Ba2Au2Al6Ge3 (I4mm) by DFT-r2SCAN -> shear modulus 28.8 GPa, elastic modulus (E) 74.6 GPa, Poisson's ratio σ 0.29, crystal density 6.08 g/cm³, B 58.6 GPa, A^U 0.48
Au4CuInSn6 (R3), lithium dopant on a gold site (site 1 of 4), 1 of 8 replaced by r2SCAN+SOC -> density of electronic states g(E) within roughly 0.4 eV on either side of the Fermi level 0.384 states/eV per atom
NaCl-type sodium iodide by DFT (LDA) -> enthalpy of formation -1.3 eV per atom; vs observed: formation enthalpy = -288 kJ/mol (298 K)
Cs6RbKAg4P4 (Cm) by PET-OMAD-S (machine-learned potential) -> enthalpy of formation -0.3 eV per atom
Sr2SnN (Cmcm) by r2SCAN+rVV10 -> ⟨q_Bader⟩(Sr) 1.35 e, ⟨q_Bader⟩(Sn) -0.76 e, ⟨q_Bader⟩(N) -1.94 e
Pt6ZnAl (P4/mmm) by DFT-r2SCAN -> reflectivity (450 nm) 65 %, reflectivity (550 nm) 63 %, reflectivity (633 nm) 57 %, reflectivity (650 nm) 56 %
MgZnO2 (P3m1) by DFT-HSE06 -> mean atomic volume 12 Å3/atom
ZnGeF6 (R-3), holes by HSE06+SOC (remark: The holes are so heavy that they may hop rather than move in bands, which the calculation assumes) -> maximum S²σ/τ at 300 K 35 ×10¹⁰ W/(m K² s), maximum S²σ/τ at 600 K 35 ×10¹⁰ W/(m K² s), maximum S²σ/τ at 900 K 31 ×10¹⁰ W/(m K² s)
Cr3Si (trichromium silicide) (Pm-3n) by AM05 -> G_iso 170 GPa, Young's modulus of a randomly oriented polycrystal 422 GPa, ν (polycrystalline) 0.238, elastic constant C11 524 GPa, elastic constant C12 140 GPa, elastic constant C13 140 GPa; vs observed: shear modulus = 137 GPa, Young's modulus = 342 GPa (single crystal, Voigt-Reuss mean of ultrasonic elastic constants), Poisson's ratio = 0.286, C11 = 416 GPa, C12 = 98.7 GPa
Sr6Zn5 (Immm) by DFT-r2SCAN -> net magnetization 0.0 Bohr magnetons per atom
AgCoCr4Se8 (F-43m) by DFT-r2SCAN -> silver electric field gradient (V_zz) 0.00 ×10²¹ V/m², cobalt electric field gradient (V_zz) 0.00 ×10²¹ V/m², chromium electric field gradient (V_zz) -0.59 ×10²¹ V/m², chromium electric field gradient (EFG) asymmetry parameter 0.00, Cr quadrupolar coupling magnitude 2.13 MHz, highest pure quadrupole resonance frequency of chromium 1.07 MHz
Sr2ZrTiO6 (Fm-3m) by mTASK -> electron effective mass 0.68 m_e
α-calcium difluoride, yttrium dopant on a calcium site complexed with an oxygen dopant on a fluorine site by PBE0 (remark: the host may rearrange around O_F–Y_Ca(+2)) -> charge-state transition level (+1/+2) referenced to the VBM 2.04 eV
Cu2SiO4 (P2/c) by DFT-r2SCAN -> net magnetization 0.0 Bohr magnetons per atom
La2Ni2AsP (P-6m2), (11-20) slab, 4.1 Å slab by DFT-r2SCAN -> CBM depth below vacuum 3.0 eV
BeSnAsP (I212121) by DFT-r2SCAN -> average LO phonon energy 36 meV
Na2Li2TcO4 (C2/m) by DFT-r2SCAN -> spacing between the uppermost valence band and the next one of like spin 0.01 eV
BaLa (P-6m2), on the lattice of BaSr by HSEsol -> computed band gap 0.0 eV
Fe2Ni3Zn (Cmmm) by DFT-r2SCAN -> bulk elastic modulus 176 GPa
GeAt4O12 (P-1), oxygen self-interstitial by r2SCAN with HSE06 band edges -> no. of unpaired electrons for defect charge +2 0.00, no. of unpaired electrons for defect charge +1 1, no. of unpaired electrons for defect charge 0 0.00, no. of unpaired electrons for defect charge -2 0.00
LaMg4Ni (Pmma) by DFT-r2SCAN -> bulk elastic modulus 47 GPa
ZrTi2Ni2Pd2As4 (Pm), conduction-band electrons by r2SCAN+SOC (remark: The undoped crystal's own electrons and holes change the coefficient by 10 μV/K or more up to 10²¹ per cm³ at 300 K, up to 10²¹ at 600 K and up to 10²¹ at 900 K, and the second set's often at heavier doping and lower temperature too. Those values hang on the overlap, and on giving electrons and holes the same relaxation time. r2SCAN can close a real gap) -> Seebeck coefficient at 900 K and a carrier concentration of 1e+18 cm⁻³ -1 uV/K, Seebeck coefficient at 900 K and a carrier concentration of 1e+19 cm⁻³ -1 uV/K, Seebeck coefficient at 900 K and a carrier concentration of 1e+20 cm⁻³ -5 uV/K, Seebeck coefficient at 900 K and a carrier concentration of 1e+21 cm⁻³ -35 uV/K
RhPtZnAl (F-43m) by DFT-r2SCAN -> imaginary part of the dielectric constant due to interband transitions at 3 eV 8.9, imaginary part of the dielectric constant due to interband transitions at 5 eV 5.6
ZnPt(NH3)4(C2O4)2·4H2O (Immm) by r2SCAN+rVV10 -> energy above the convex hull 56 meV/atom, cohesive energy per atom 4.20 eV per atom, crystal density 2.53 g/cm³, SOC-corrected formation energy -0.892 eV per atom
Pb3CdSe4 (P4/mmm), -1% (100) biaxial strain by DFT-r2SCAN -> strain energy 1.876 meV/atom, average in-plane stress (σ_xx + σ_yy)/2 (tensile > 0) -1.023 GPa
GaHfF5 (C2/c) by DFT-r2SCAN -> gallium electric field gradient (V_zz) -3.77 ×10²¹ V/m², gallium electric field gradient (EFG) asymmetry parameter 0.38, Ga quadrupolar coupling magnitude 15.6 MHz, highest pure quadrupole resonance frequency of gallium 7.97 MHz, hafnium electric field gradient (V_zz) 33.9 ×10²¹ V/m², hafnium electric field gradient (EFG) asymmetry parameter 0.52
Zr3O3N2 (Cm), vanadium dopant on a zirconium site, under growth conditions most conducive to the defect, on the 2a site at (0.67, 0, 0.19) by r2SCAN with HSE06 band edges (remark: further charges may be stable) -> E_f(q = 0, E_F = E_VBM) 2.39 eV, E_f(q = -1, E_F = E_VBM) 4.68 eV, E_f(q = -2, E_F = E_VBM) 8.12 eV
K5USe5 (C2/m) by r2SCAN+rVV10 -> energy above the convex hull 47 meV/atom, cohesive energy per atom 3.59 eV per atom, crystal density 3.64 g/cm³, SOC-corrected formation energy -1.408 eV per atom
GaTeSiAs, atomically thin sheet, bilayer, parallel stacking, Te over Si by HSE06+D3 -> computed minimum direct band gap 1.515 eV, interlayer binding energy of the bilayer 0.209 J m⁻²
ZrV2Ga2 (I4/mmm) by DFT-r2SCAN -> Zr 4d PDOS per atom integrated over occupied states 3.1, E_F-referenced center of mass of the occupied Zr 4d partial DOS -1.85 eV, V 3d PDOS per atom integrated over occupied states 3.9, E_F-referenced center of mass of the occupied V 3d partial DOS -1.45 eV, Ga 4s PDOS per atom integrated over occupied states 1.1, E_F-referenced center of mass of the occupied Ga 4s partial DOS -7.06 eV
cubic perovskite caesium cadmium bromide by r2SCAN+rVV10 -> electron effective mass 0.20 m_e
Bi3InMo2O12 (C2/c), vacancy on the molybdenum sublattice, at the allowed chemical potentials that minimize its formation energy by r2SCAN with HSE06 band edges (remark: further charges may be stable) -> E_f(q = +1, E_F = E_VBM) 3.80 eV, E_f(q = 0, E_F = E_VBM) 5.67 eV, E_f(q = -1, E_F = E_VBM) 7.03 eV, E_f(q = -2, E_F = E_VBM) 8.82 eV, E_f(q = -3, E_F = E_VBM) 11.29 eV, E_f(q = -4, E_F = E_VBM) 13.35 eV